Formula	Space group	Functional	Heat capacity at constant pressure at 300 K by PBEsol [J/(mol K)]	observed
B2 Ir5 Mg2 Zn1	P4/mbm	PBEsol, quasi-harmonic to first order, at constant pressure, with the electrons' part, if any	223	-
As2 Ca1 Pd2	I4/mmm	PBEsol, quasi-harmonic to first order, at constant pressure	125.0	heat capacity = 123 J/(mol K) (300 K, relaxation calorimetry)
InGe3Si6	I-4m2	PBEsol, quasi-harmonic to first order, at constant pressure	216	-
Ni1 P3 Si3	Imm2	PBEsol, quasi-harmonic to first order, at constant pressure, with the electrons' part, if any	144.9	-
Hf1 Li2 O6 Te1	R3	PBEsol, quasi-harmonic to first order, at constant pressure, with the electrons' part, if any	191	-
LuCo2B2	I4/mmm	PBEsol, quasi-harmonic to first order, at constant pressure, with the electrons' part, if any	100.0	-
As1 Be1 Na1	P4/nmm	PBEsol, quasi-harmonic to first order, at constant pressure, with the electrons' part, if any	67.8	-
As7 Tc3	Im-3m	PBEsol, quasi-harmonic to first order, at constant pressure, with the electrons' part, if any	238	-
Al1 Ga1 Sb2	P-4m2	PBEsol, quasi-harmonic to first order, at constant pressure, with the electrons' part, if any	93.6	-
Ru3 Sn7	Im-3m	PBEsol, quasi-harmonic to first order, at constant pressure, with the electrons' part, if any	246	-
Al2 Yb1	Fd-3m	PBEsol, quasi-harmonic to first order, at constant pressure	73.2	-
H2 Ta1	Fm-3m	PBEsol, quasi-harmonic to first order, at constant pressure	30.0	-